First-principles data

BaMnO2 [P41212]; r2SCAN; largest atomic moment 3.82 μB; magnetisation 0.00 T; lead of parallel spins over the best other order -69 meV per magnetic atom
Cs2MgSiO4 [I-4]; r²SCAN, of the electrons alone, at long wavelengths; refractive index 1.720; birefringence 0.001
BeCu2 [Pnma], spin polarisation off; r2SCAN; volume 10 Å³ per atom
SbSCl [P21/m]; an independent-particle absorption spectrum (r²SCAN+D4, shifted to HSE06's gap); electronic permittivity by independent particles 5.77; long-wave birefringence by independent particles 0.229; long-wave refractive index by independent particles 2.40; calculated height of the onset of absorption above the band gap 0.23 eV
Co9H2Ni [R-3m]; r2SCAN; formation energy 0.0 eV per atom
Co2O5Rb2 [Cmc21]; r²SCAN+U; volume 17 Å³ per atom
delta-aluminum oxide hydroxide [Pmn21]; a switching path (energies and Berry phases in PBEsol); ideal switching field 4.0 MV/cm
CaNPt [P4/mmm], wavelength: 633, thickness: 10; PBEsol; redness a* -2; yellowness b* 2; chroma C* 3; share of sunlight that a flat surface absorbs 47 %; transmittance of daylight through a film 10 nm thick 45 %; width of the hyperbolic range of photon energy 1.36 eV
Mn2RhO6 [C2/m]; LDA; density 5.90 g/cm³; states at Fermi level 0.33 per eV per atom
K2CoMnS4 [I-4]; r2SCAN; density 2.75 g/cm³; cohesive energy 3.64 eV/atom; states at Fermi level 0.209 per eV per atom
Al5GaN6 [P31m], C-for-N substitution (C_N) (site 2 of 3), x_C = 16.7%; PBEsol; net spin moment of the cell 1 μB; largest spin moment on one atom 0.515 μB
BaS3Zn2 [P-4m2], temperature: 300; Boltzmann equation in PET-MAD, on a structure that the potential relaxed and DFT didn't; share of the lattice thermal conductivity that is tunnelling between modes at 300 K by the Boltzmann equation in a learned potential 6 %; share of the heat-carrying phonons' scattering that is by four-phonon collisions at 300 K by the Boltzmann equation in a learned potential 11 %; free path beyond which half of the heat is carried at 300 K by the Boltzmann equation in a learned potential 21.2 nm
SbScSr [I4/mmm]; r²SCAN+rVV10; formation energy -1.0 eV per atom
CrO6Ra2W [Cmc21]; r²SCAN+U+rVV10; volume 14 Å³ per atom
PtS [P42/mmc]; LDA; volume 18 Å³ per atom [experiment: volume 18.36 Å³/atom (diffraction)]
Li2PdF4 [P21/c]; r2SCAN; largest atomic moment 1.37 μB; magnetisation 0.00 T; lead of parallel spins over the best other order -61 meV per magnetic atom
AlBaH5 [P21]; r2SCAN; calculated least direct gap 3.90 eV
AlCoO6Sm2 [R-3]; r²SCAN+U; mean linear thermal expansion at 300 K in the full quasi-harmonic approximation by r2SCAN+U 8.8 10⁻⁶/K; share of the positive part of the expansion at 300 K that modes with a negative Grüneisen parameter cancel, by r2SCAN+U 0.0 %
sulfate of potash (K2SO4) [Fddd]; r2SCAN; density 2.46 g/cm³; energy above competing phases 41 meV/atom; cohesive energy 4.29 eV/atom [experiment: K2SO4 (orthorhombic, Pnma): density 2.67 g/cm³ (291 K)]
Cs2BiH [Pnma]; r2SCAN; formation energy -0.4 eV per atom
Cs6Mo2O9 [Fm-3m], spin polarisation off; PBE; density 3.57 g/cm³; cohesive energy 4.58 eV/atom
cubic Laves phase CaPd2; PBEsol; electron-phonon coupling constant λ 0.243; electrons' mean free path at 300 K 7.847 nm
CdI2-type hafnium(IV) sulfide, 2D sheet, 2-layer-thick film; optB88-vdW; cleavage energy 0.4 J/m²
FeH(OH)F2·H2O [C2/m]; r²SCAN+rVV10; net magnetic moment 0.0 μB per atom
Ru3Ti [I4/mmm]; PBEsol; density of states within about 0.2 eV of the Fermi level 1.210 states/eV per atom; mean Fermi velocity 3.451 10⁵ m/s; Drude plasma energy (mean over directions) 6.162 eV; Drude plasma energy (in the basal plane) 6.298 eV; Drude plasma energy (along c) 5.881 eV; resistivity times mean free path, ρλ (mean over directions) 6.048 10⁻¹⁶ Ω m²
NaLiFe2Se4 [I-4]; r²SCAN+rVV10; calculated band gap 1.0 eV
AlRu2Ta3 [P4/mmm]; MACE-MPA-0 (machine-learned potential); lowest optical phonon at the zone centre (negative if imaginary) 66.61 cm⁻¹
KSb [P21/c]; r²SCAN+rVV10; volume 37 Å³ per atom [experiment: volume 37.39 Å³/atom (diffraction)]
inverse perovskite InNSc3; PBE; formation energy -1.1 eV per atom
C4N4Na6 [C2/m]; r2SCAN; formation energy -0.4 eV per atom
zeta-C3Nb4; r2SCAN; share of sunlight that a flat surface absorbs 43 %; plasmonic quality −ε1/ε2 at 633 nm 0.00; reflectance at 633 nm 55 %; contrast of the reflectance between polarisations at 633 nm 12 points; ratio of the second-greatest to the greatest of the three principal plasma energies 1
Al2LaZn2 [I4/mmm]; isotropic Eliashberg theory in PBEsol; superconducting temperature by isotropic Eliashberg theory 0.0 K